First-principles data

* SbSnV (Fddd): r²SCAN NN V–V separation 2.77 Å, dNN(V–Sb) 2.78 Å, dNN(V–Sn) 2.88 Å
* GaAs(110) with a Co₂MnGe(110) overlayer: r²SCAN+rVV10 with HSE06 band edges (remark: this method failed a lab check: a barrier's change between two metals on one substrate) n-type Schottky barrier height 0.264 eV, p-type Schottky barrier height 1.04 eV
* Li₆N₆Ti₂U (P3̄1m): HSE calculated smallest direct gap 0.95 eV
* Sc12Co6Ga (Im-3): r²SCAN Sc-3d N(EF) per eV per Sc atom 0.60, Co-3d N(EF) per eV per Co atom 0.49, Ga-4s N(EF) per eV per Ga atom 0.004, Ga-4p N(EF) per eV per Ga atom 0.29
* BaLa2Se4 (I-42d), at 300 K: r²SCAN+rVV10 cubic anharmonic force as a percentage of the harmonic force at classical thermal displacements 16, percent of heat-carrying phonon scattering due to four-phonon processes 6, coherences' conductivity κC as a percentage of total lattice thermal conductivity 14
* CuPSe₃Tl (P2₁/c): r²SCAN thallium electric field gradient (Vzz) -6.10 ×10²¹ V/m², EFG asymmetry (Tl) 0.93, copper electric field gradient (Vzz) 8.81 ×10²¹ V/m², EFG asymmetry (Cu) 0.09, magnitude of the Cu quadrupole coupling constant 46.9 MHz, highest pure quadrupole resonance frequency of copper 23.5 MHz
* Mg6In2N (Fm-3m): r²SCAN average partial charge on magnesium by Bader partitioning 1.45 e, average partial charge on indium by Bader partitioning -3.04 e, average partial charge on nitrogen by Bader partitioning -2.59 e
* Cu₂O₄Sb₂ScSe₂ (I4/mmm): r²SCAN+rVV10 spectral reflectance R(λ) at 450 nm 30 %, spectral reflectance R(λ) at 550 nm 31 %, spectral reflectance R(λ) at 633 nm 29 %, spectral reflectance R(λ) at 650 nm 28 %
* Hf2Sn (Cmmm), +1% biaxial strain in the (100) plane: PET-OMat-S (machine-learned potential) (remark: without LO-TO splitting) highest Γ-point phonon frequency 166 cm^-1
* AgAlBaF₆ (P312): HSE optical dielectric constant 2.10, refr. index 1.45, optical anisotropy Δn 0.024, normal-incidence reflectance below the band gap 0.033, optical polarizability 9.34 Å³ per formula unit
* cadmium(II) telluride (P6₄22), temperature: 300 K: r²SCAN+rVV10 lattice thermal conductivity along the a axis 1.2 W m⁻¹ K⁻¹, LTC along the b-axis 1.2 W m⁻¹ K⁻¹, κL along c 1.4 W m⁻¹ K⁻¹ [experimental value: CdTe (F-43m): thermal conductivity = 6.3 W/(m K), thermal conductivity = 7.5 W/(m K) (300 K)]
* Al₆Cu₃Mn (P3m1), (112̄0)-oriented surface, d_slab = 4.1 Å: HSE work function φ 4.39 eV
* Hf3Zr3ZnBi2 (P-62m): r²SCAN second-order elastic constant C11 201 GPa, second-order elastic constant C12 80.1 GPa, second-order elastic constant C13 74.6 GPa, second-order elastic constant C33 155 GPa, second-order elastic constant C44 72.0 GPa
* Ga₂S₂Te (Cc): r²SCAN E_form -0.62 eV/atom
* 3R-copper indium oxide: r²SCAN percentage change in lattice constant a for a volume change of 1% 0.45, Δc/c0 in percent at a ΔV/V0 of 1% 0.10
* Bi3ScSe3Te3 (R3m): r²SCAN+rVV10 electron effective mass m* 0.26 m₀
* Nb2CoB2 (P4/mbm), j: 0.43, double counting: fixed, bands: pbesol, kelvin: 600: PBEsol+DMFT at 600 K with J = 0.43 eV and a fixed double counting, paramagnetic gap in the paramagnetic DMFT spectral function 0.0 eV, DFT+DMFT mass enhancement factor 1.70, DMFT Sommerfeld coefficient Cel/T per formula unit 32.9 mJ/(mol K²), maximum persistent local magnetic moment along one axis in the paramagnetic state (DMFT) 0.65 μB, maximum DMFT instantaneous local moment √⟨m_z²⟩ 1.69 μB
* Cl₆CoHf (C2/c): r²SCAN+U+rVV10 shifted to the HSE06 gap static refractive index n(0) 1.88, optical dielectric constant 3.55, real refractive index (589 nm) 1.92, long-wavelength birefringence 0.038, birefringence at 589 nm 0.043, constringence 30
* Cu₅SbZr (P4/mmm): PET-MAD-S 1.6 (machine-learned potential) (remark: doubtful: it relaxed to a cell whose proportions differ from the given one's by over 8%; without LO-TO splitting) highest Γ-point phonon frequency 233 cm^-1
* Cr₂FeMn (F4̄3m): r²SCAN NN Cr–Cr separation 2.54 Å, dNN(Cr–Fe) 2.54 Å, dNN(Cr–Mn) 2.54 Å
* CaMn₂O₈Sr₃ (P4mm), (110)-oriented surface, terminated by a half-occupied layer of O, with Sr₃CaMn₂O₄ beneath: r²SCAN+U filled surface-state position with respect to the VB maximum 0.44 eV, mean in-plane tensile surface stress 0.5 N/m
* HfMnSb (Pnma): r²SCAN + SOC Hf orbital moment for magnetization along the b axis -0.001 μB
* F₂Mg₂O₃Se (Pnma), Hᵢ: r²SCAN with HSE06 band edges full width at half maximum of the emission band at 300 K for electron capture at charge +1 0.95 eV
* MnO₆PdY₂ (P2₁/c): r²SCAN+U net spin moment 0.50 μB per atom